crystal	symmetry	case	method	remark	result	measured
orthorhombic W11MoO36	Pmmm	-	DFT-r2SCAN	-	energy above the convex hull 53 meV per atom; atomisation energy per atom 6.31 eV atom⁻¹; density ρ 6.24 g/cm3; ΔH_f (incl. SOC) -2.227 eV atom⁻¹	-
monoclinic C10H10N8	P2_1/c	-	r²SCAN + SOC	-	energy separation of the spin-split valence bands 0.00 meV; linear spin-splitting coefficient for holes 0.00 eV Å; conduction-band spin splitting Δ_c 0.00 meV; SOC-induced spin-splitting parameter α (conduction band) 0.00 eV Å	-
Sr4CoFeN4	P4/mmm	-	DFT-r2SCAN	-	density ρ 4.68 g/cm3; E_compound − E_competing phases 88 meV per atom; atomisation energy per atom 4.23 eV atom⁻¹; total density of states (TDOS) at E_F 0.31 per eV per atom	-
orthorhombic LiC (101) with a tetragonal TiAlN2 (001) [rock salt (100)] overlayer	-	-	r²SCAN+rVV10	this method failed a lab check: work of separation	work of separation per unit area 0.80 J/m^2	-
hexagonal CaAu3In2	P6/mmm	-	DFT-r2SCAN	-	interband imaginary permittivity ε″ at 0.5 eV 68; interband imaginary permittivity ε″ at 0.75 eV 81; interband imaginary permittivity ε″ at 1 eV 33; interband imaginary permittivity ε″ at 1.25 eV 17; interband imaginary permittivity ε″ at 1.5 eV 15; interband imaginary permittivity ε″ at 2 eV 13	-
triclinic Zr3PoCl7	P1	-	r²SCAN+rVV10 shifted to the HSE06 gap	-	long-wavelength refractive index 2.33; electronic contribution to the dielectric constant 5.42; index of refraction n for 589 nm light 2.67; optical birefringence (λ → ∞) 0.256; birefringence Δn at 589 nm 0.431; direct absorption edge (α = 1 μm⁻¹) 1.21 eV	-
orthorhombic Ag2HgSnSe2S2	Fmm2	-	r²SCAN + SOC	The undoped crystal's own electrons and holes change the coefficient by 10 μV/K or more up to 10¹⁹ per cm³ at 300 K, up to 10²⁰ at 600 K and up to 10²⁰ at 900 K, and the second set's often at heavier doping and lower temperature too. Those values, of which some even have their sign reversed, hang on the gap, and on giving electrons and holes the same relaxation time. r2SCAN usually makes a gap too narrow. HSE06 gives these bands a gap of 0.59 eV	S_a (undoped, 300 K) -20 uV/K; S_a (undoped, 600 K) 2 uV/K; S_a (undoped, 900 K) 12 uV/K; Seebeck coefficient S_b of the undoped material at 300 K -143 uV/K; Seebeck coefficient S_b of the undoped material at 600 K -119 uV/K; Seebeck coefficient S_b of the undoped material at 900 K -106 uV/K	-
Gd3RhZn2	P4/mmm	-	DFT-r2SCAN	-	lowest zone-center optical phonon frequency (negative if imaginary) 45.71 cm-1	-
Th2N2Te	I4/mmm	at 300 K	DFT-r2SCAN	-	median v_g of heat-carrying phonons along the direction of lowest κ 1.5 km s⁻¹; median lifetime of phonons carrying heat along the worst-conducting direction 21 ps	-
orthorhombic Hf3NbCN3	Amm2	(001)-plane biaxial strain: -1%	vdW-DF-cx	-	calculated bandgap 0.0 eV	-
Mg3RhSn	Cmcm	(111) surface	DFT-PBEsol	-	workfunction 3.7 eV	-
monoclinic calcium magnesium metasilicate	C2/c	-	DFT-r2SCAN	-	abs(C_Q) for Mg 17.9 MHz; maximum magnesium nuclear quadrupole resonance (NQR) frequency 5.34 MHz; zz component of the Si electric-field-gradient tensor in its principal axis system -3.20 ×10²¹ V/m²; (V_xx − V_yy)/V_zz at the Si site 0.21	quadrupole coupling 2.1 MHz (for Mg, for ²⁵Mg, by magic-angle-spinning NMR, on a powder)